DFT results

RbCd2As2H (space group I4mm); r2SCAN with independent particles and r2SCAN's gap, at long wavelengths; independent-particle birefringence Δn in the long-wavelength limit 0.006; zero-frequency IPA refractive index n(0) 3.05
B$_2$SO$_6$ (space group No. 43); r2SCAN+rVV10; calculated band-gap energy 7.03 eV
Nb5Si3 (space group P63/mcm); MACE-MPA-0 (machine-learned potential); cell volume per atom 16.3 A^3/atom; vs experiment: Nb5Si3 (I4/mcm): volume = 16.03 Å³/atom (diffraction)
gallium(II) oxide (GaO) (space group No. 194); r2SCAN+rVV10; shear modulus G 28.9 GPa; tensile modulus 76 GPa
AuOBr (space group P21/c); hybrid DFT (HSE06); calculated band-gap energy 1.07 eV
Rb$_2$CuInBr$_6$ (space group No. 87); HSEsol; calculated band-gap energy 1.09 eV
lead metagermanate (PbGeO$_3$) (space group No. 148); hybrid DFT (HSE06); calculated band-gap energy 3.86 eV; vs experiment: PbGeO3 (phase not stated): optical gap = 3.94 eV (powder, nanostructure, flower-like microstructures of nanorods 100-300 nm wide, optical absorption edge)
LuCd$_2$Sn (space group No. 123); r2SCAN+rVV10; solar absorption efficiency of a flat surface 33 %; localised surface plasmon Q factor (−ε$_1$/ε$_2$) for 633 nm light 0.55; reflectance (633 nm) 70 %; T$_{vis}$ (daylight, 10 nm thick film) 18 %; polarization-dependent reflectance difference (633 nm) 7 points; mean interband contribution to Im ε between 800 and 2500 nm 31.1
GaSb doped to 10^20.4 atoms/cm³ with zinc and to 10^15 atoms/cm³ with oxygen (grown at 475 °C, anion share 0.9); VASP (PBEsol with hybrid band edges); log10 of the free hole concentration p in cm⁻³ 20.40; thermodynamic supersaturation 0.598 eV
α′-Ag$_3$In (space group No. 221), under 2.5 GPa pressure; DFT (PBEsol) (remark: without LO-TO splitting); highest optical phonon frequency at Γ 167 1/cm
POCl$_2$F (space group No. 12); r2SCAN+rVV10; magnetic moment 0.00 μB per atom
BiSbTe$_3$ (space group No. 160), nanosheet, 3-layer stack; PET-MAD-S 1.6+D3(BJ) (machine-learned potential); energy of cleavage 0.36 J/m^2
LiLaSbAs (space group No. 129); r2SCAN+rVV10; magnetic moment 0.00 μB per atom
double perovskite Ca$_2$InTaO$_6$; DFT (r2SCAN); theoretical density 6.28 g/cm³; energy above the lowest-energy combination of other phases -12 meV per atom; cohesive energy 6.14 eV/atom
fluorite-type stannic oxide (space group No. 225); DFT (PBEsol); E − E$_{rutile}$ 225.4 meV per atom
TiNbO$_3$ (space group No. 161); r2SCAN+U; cell volume per atom 11.2 A^3/atom